Computed values

Q: What does r²SCAN+rVV10 give for Br$_4$KPu (C2/m)?
A: The hole density of states mass is 21 m_e, the effective density of valence states at 300 K is 2.5e+21 per cm³, the distance to the next valence band of its spin is 0.02 eV and the distance to the valence top of the other spin is 1.50 eV.

Q: What does DFT (r2SCAN) give for 27R-silicon carbide (R3m)?
A: The largest Pockels coefficient is 0.32 pm/V, the largest n3r is 5.45 pm/V and the largest n3r over the permittivity along the field is 0.55 pm/V.

Task: estimate the DFT (r2SCAN) result for alpha-lithium aluminum oxide (R$\bar{3}$m).
Answer: quadrupole coupling size (Al) 2.12 MHz, highest NQR line (Al) 0.636 MHz, field gradient Vzz (O) -1.29 ×10²¹ V/m², field gradient's asymmetry (O) 0.00, quadrupole coupling size (O) 0.800 MHz and highest NQR line (O) 0.240 MHz
Measurements on LiAlO2 (P41212) find a quadrupole coupling of 3.33 MHz (for Al, for ²⁷Al, by nuclear magnetic resonance, on a single crystal).

Q: What does DFT (r2SCAN) give for AsLaO$_3$ (R3m)?
A: The volume is 20.2 Å³ per atom.

Q: What does r²SCAN+rVV10 give for melt-quenched amorphous Ag$_{0.15}$Si$_{0.21}$Te$_{0.56}$Se$_{0.08}$ (remark: a learned potential made the glass)?
A: The harmonic heat capacity (500 K) is 0.244 J/(g K) and the harmonic heat capacity (600 K) is 0.246 J/(g K).

Q: What does DFT (r2SCAN) give for EuI$_2$·2H$_2$O (C2/c)?
A: The sizes of spin moments (with spin-orbit coupling, Eu) is 6.82 μB and the net spin moment (with spin-orbit coupling) is 6.98 μB per formula unit.

Q: What does r²SCAN+rVV10 give for Br$_2$Cl$_4$GdRb$_3$ (C2)?
A: The computed least direct gap is 3.93 eV.

Q: What does r²SCAN+rVV10 give for C$_2$H$_{10}$F$_7$N$_2$Ta (C2/c)?
A: The computed band gap is 6.12 eV.

Q: What does DFT (r2SCAN) give for S substituting for P in Sr2PAt (R-3m) (1 in 7) (remark: doubtful)?
A: The substitution energy is -1.05 eV.

Q: What does DFT-PBEsol give for the (110) face of O$_8$Sn$_3$Sr$_2$ (C2/m) (16.7 Å film)?
A: The surface ionization energy is 5.51 eV.

Task: estimate the v2-sregTM result for Cu$_2$Ni$_7$ (P$\bar{3}$1m) (at 12 GPa).
Answer: density of states within about 0.2 eV of the Fermi level 1.123 states/eV per atom, spin polarisation near the Fermi level -71.52 % and largest spin moment on one atom 0.572 μB

Task: estimate the r²SCAN+rVV10 result for BaCaSe$_4$Sr$_2$ (P2/m) (at 600 K).
Answer: cubic forces at classical thermal displacements percent of harmonic 26, four phonon percent of heat carrying phonons scattering 16 and tunnelling percent of conductivity 10

Q: What does DFT (r2SCAN) give for Ca2Ir2In3 (C2/m)?
A: The bulk modulus is 82 GPa.

Q: What does hybrid DFT (HSE06) give for CaIn$_2$P$_2$ (P6$_3$/mmc)?
A: The computed band gap is 1.12 eV.

Task: estimate the DFT (r2SCAN) result for InPt$_2$SbTi$_2$ (I$\bar{4}$2d).
Answer: electron density of states mass 1.5 m_e, effective density of conduction states at 300 K 4.8e+19 per cm³, distance to the next conduction band 0.00 eV, hole mass 1.5 m_e, hole density of states mass 4.4 m_e and effective density of valence states at 300 K 2.3e+20 per cm³

Task: estimate the DFT (r2SCAN) result for CsF$_5$KMoO (Imm2) (-2% biaxial strain in the (010) plane).
Answer: largest spin moment on one atom 0.895 μB, energy relative to the unstrained cell 1.750 meV/atom and mean in-plane stress, positive in tension -0.452 GPa